Computed values

Sr₇Bi₃O₂ [I4/mmm, tetragonal] | r2SCAN+rVV10 | average volume per atom: 29.6 Å3/atom
CaTiN2 [P4/nmm], no spin | r²SCAN | average volume per atom: 13.4 Å3/atom; vs expt.: CaTiN2 (Pmmn): volume 13.41 Å³/atom (293 K, diffraction)
CuAlSn₂ [Cmce, orthorhombic] | r²SCAN | average volume per atom: 21.0 Å3/atom
La4Mg7Sn6 [C2/m] | r²SCAN | average volume per atom: 27.6 Å3/atom
Ge₅Si₂C [Cmm2, orthorhombic], at a pressure of 16 GPa | GFN1-xTB (tight binding) | average volume per atom: 17.6 Å3/atom
Ba₃Pt₂Cu [Pnma, orthorhombic] | r²SCAN | average volume per atom: 30.2 Å3/atom
Sr₂MnAu₃Sb₄ [P4̄m2, tetragonal] | r2SCAN+rVV10 | average volume per atom: 25.4 Å3/atom
CoRh4Ga3 [Pmmm] | r²SCAN | average volume per atom: 13.3 Å3/atom
Ca₂HFBr₂ [P4̄m2, tetragonal] | optB88-vdW | average volume per atom: 19.8 Å3/atom
RbNpSnTe₃ [P2₁/m, monoclinic] | r2SCAN+rVV10 | average volume per atom: 39.5 Å3/atom
Ti₃Mo₂Si₂C₇ [R3m, rhombohedral], under biaxial strain of -1.5% in the (0001) plane | r²SCAN | average volume per atom: 12.0 Å3/atom
Al₅PSb₄ [I4̄, tetragonal], at a pressure of 3 GPa | r²SCAN | average volume per atom: 26.2 Å3/atom
AlNb₂MoW₂ [C2/m, monoclinic] | PBEsol | average volume per atom: 16.0 Å3/atom
Ca2Cu(PO4)2 [P-1] | r²SCAN | average volume per atom: 13.0 Å3/atom
Ag₂₃InBAs₇S₃₂ [Cm, monoclinic] | HSE06 | average volume per atom: 22.7 Å3/atom
Mg₂ZrAg [P4/mmm, tetragonal] | r²SCAN | average volume per atom: 20.3 Å3/atom
CaEuFe₄Si₄ [Cmmm, orthorhombic] | HSE06 (remark: doubtful) | average volume per atom: 17.2 Å3/atom
Sr₄Cu₆F₁₉ [I23, cubic] | r²SCAN | average volume per atom: 12.7 Å3/atom
Ba₂La₂O₅ [C2/m, monoclinic] | r²SCAN | average volume per atom: 19.7 Å3/atom
PrAl22O34 [P1] | r²SCAN | average volume per atom: 10.7 Å3/atom
titanium monosilicide [P4/mmm, tetragonal] | r²SCAN | average volume per atom: 14.3 Å3/atom
AgCuAl₂Se₄ [I4̄, tetragonal], at a pressure of 4 GPa | r2SCAN+SOC | average volume per atom: 21.9 Å3/atom
ZrMoZn [R3̄m, rhombohedral] | r²SCAN | average volume per atom: 17.6 Å3/atom
LiSm₂YTe₅ [Cmc2₁, orthorhombic] | r²SCAN | average volume per atom: 29.6 Å3/atom
HgSc₇N₇ [P4/mmm, tetragonal] | r²SCAN | average volume per atom: 13.1 Å3/atom
NaTcH₂Cl₈ [C2/m, monoclinic] | r2SCAN+rVV10 | average volume per atom: 22.2 Å3/atom
In₃Al₃P₂Sb₄ [P3m1, trigonal], at a pressure of 3 GPa | PET-OMAD-S (machine-learned potential) | average volume per atom: 27.2 Å3/atom
nickel monoboride [Pnma, orthorhombic] | PBEsol | average volume per atom: 7.9 Å3/atom; vs expt.: NiB (Cmcm): volume 8.02 Å³/atom (diffraction)
SrRuSn₃ [I4mm, tetragonal] | PBEsol | average volume per atom: 25.2 Å3/atom
Ag₃CuS₂ [I4₁/a, tetragonal] | r²SCAN | average volume per atom: 19.2 Å3/atom; vs expt.: Ag3CuS2 (I41/amd): volume 18.41 Å³/atom (diffraction)
Na₂ThSnS₄ [P2/m, monoclinic] | HISS+SOC | average volume per atom: 24.6 Å3/atom
copper aluminum telluride [I4̄2d, tetragonal] | HSE06 | average volume per atom: 27.7 Å3/atom